{"formula": "Ca2Al2SiO7 (gehlenite, melilite type, P-421m, Z = 2)", "source": "experimental", "conventional cell volume": "299.7 Å³, or 12.49 Å³ per atom"}
{"formula": "C10H9Cl2CuN3 (C2, Z = 2, 293 K, diffraction)", "source": "experimental", "conventional cell volume": "569.4 Å³, or 11.39 Å³ per atom"}
{"formula": "Re (hcp (A3), P63/mmc, 2 atoms per cell, 293 K)", "source": "experimental", "conventional cell volume": "29.25 Å³, or 14.63 Å³ per atom"}
{"formula": "C10H6Cl4GaNSe2 (P-1, Z = 2, 295 K, diffraction)", "source": "experimental", "conventional cell volume": "745.6 Å³, or 15.53 Å³ per atom"}
{"formula": "Na2TiZn2GeO7 (Pbca, 104 atoms per cell, diffraction)", "source": "experimental", "conventional cell volume": "1265 Å³, or 12.16 Å³ per atom"}
{"formula": "Si3N4 (α, P31c, Z = 4, single crystal, X-ray diffraction)", "source": "experimental", "conventional cell volume": "295.9 Å³, or 10.57 Å³ per atom"}
{"formula": "ThTl3 (L1_2, Pm-3m, Z = 1)", "source": "experimental", "conventional cell volume": "107.2 Å³, or 26.81 Å³ per atom"}
{"formula": "K3TmV2O8 (P-3m1, Z = 1, 293 K, diffraction)", "source": "experimental", "conventional cell volume": "228.1 Å³, or 16.29 Å³ per atom"}
{"formula": "KZnB3H12 (R3, hexagonal axes, 51 atoms per cell, 100 K, diffraction)", "source": "experimental", "conventional cell volume": "553.3 Å³, or 10.85 Å³ per atom"}
{"formula": "WO3 (P63/mcm, Z = 6, powder X-ray diffraction)", "source": "experimental", "conventional cell volume": "356 Å³, or 14.83 Å³ per atom"}
{"formula": "Li2ZnSi (P-3m1, 16 atoms per cell, diffraction)", "source": "experimental", "conventional cell volume": "256.9 Å³, or 16.06 Å³ per atom"}
{"formula": "FeCr2S4 (normal spinel, Fd-3m, 56 atoms per cell, x-ray powder diffraction)", "source": "experimental", "conventional cell volume": "999.1 Å³, or 17.84 Å³ per atom"}
{"formula": "La3RuBr3 (I4132, Z = 8, 293 K, diffraction)", "source": "experimental", "conventional cell volume": "1782 Å³, or 31.83 Å³ per atom"}
{"formula": "C4H5O4N2Cl (P21/c, 64 atoms per cell, 294 K, diffraction)", "source": "experimental", "conventional cell volume": "680.5 Å³, or 10.63 Å³ per atom"}
{"formula": "VO (cubic, Fm-3m, 8 atoms per cell)", "source": "experimental", "conventional cell volume": "69.33 Å³, or 8.67 Å³ per atom"}
{"formula": "AgF (rock salt, Fm-3m, 8 atoms per cell, 300 K, powder X-ray diffraction)", "source": "experimental", "conventional cell volume": "120.3 Å³, or 15.03 Å³ per atom"}
{"formula": "V3Si (Pm-3n, Z = 2)", "source": "experimental", "conventional cell volume": "104.6 Å³, or 13.08 Å³ per atom"}
{"formula": "BaSbAu (P63/mmc, Z = 2, 293 K, diffraction)", "source": "experimental", "conventional cell volume": "181.6 Å³, or 30.26 Å³ per atom"}
{"formula": "CsBiF6 (R-3, hexagonal axes, Z = 3, diffraction)", "source": "experimental", "conventional cell volume": "450.6 Å³, or 18.78 Å³ per atom"}
{"formula": "Ti9Ni2Ru18B8 (P4/mbm, Z = 2, 298 K)", "source": "experimental", "conventional cell volume": "913.6 Å³, or 12.35 Å³ per atom"}
{"formula": "SmMnSi2 (Cmcm, Z = 4, powder X-ray diffraction)", "source": "experimental", "conventional cell volume": "280.9 Å³, or 17.55 Å³ per atom"}
{"formula": "KRu4O8 (I4/m, Z = 2, diffraction)", "source": "experimental", "conventional cell volume": "304.8 Å³, or 11.72 Å³ per atom"}
{"formula": "Pd (face-centred cubic, Fm-3m, 4 atoms per cell, 300 K, x-ray diffraction)", "source": "experimental", "conventional cell volume": "58.77 Å³, or 14.69 Å³ per atom"}
{"formula": "MgV2Cu2O8 (P21/c, 52 atoms per cell, diffraction)", "source": "experimental", "conventional cell volume": "620 Å³, or 11.92 Å³ per atom"}
{"formula": "HoTe3 (Cmcm, Z = 4, single crystal, single-crystal XRD)", "source": "experimental", "conventional cell volume": "469.7 Å³, or 29.36 Å³ per atom"}
{"formula": "FeTe (PbO structure, P4/nmm, Z = 2)", "source": "experimental", "conventional cell volume": "92.04 Å³, or 23.01 Å³ per atom"}
{"formula": "BeH8N2F4 (Pnma, 60 atoms per cell, diffraction)", "source": "experimental", "conventional cell volume": "468.2 Å³, or 7.80 Å³ per atom"}
{"formula": "C8H20N6NiS2 (P-1, Z = 1, 180 K, diffraction)", "source": "experimental", "conventional cell volume": "343.4 Å³, or 9.28 Å³ per atom"}
{"formula": "FeC4N8H4 (Cmcm, 68 atoms per cell, 293 K, diffraction)", "source": "experimental", "conventional cell volume": "730.1 Å³, or 10.74 Å³ per atom"}
{"formula": "C15H23 (P-1, 76 atoms per cell, 100 K, diffraction)", "source": "experimental", "conventional cell volume": "604 Å³, or 7.95 Å³ per atom"}
{"formula": "Li2ZrF6 (P21/c, 36 atoms per cell, 293 K, diffraction)", "source": "experimental", "conventional cell volume": "385.4 Å³, or 10.71 Å³ per atom"}
{"formula": "CaBe2Ge2 (P4/nmm, Z = 2, diffraction)", "source": "experimental", "conventional cell volume": "160.3 Å³, or 16.03 Å³ per atom"}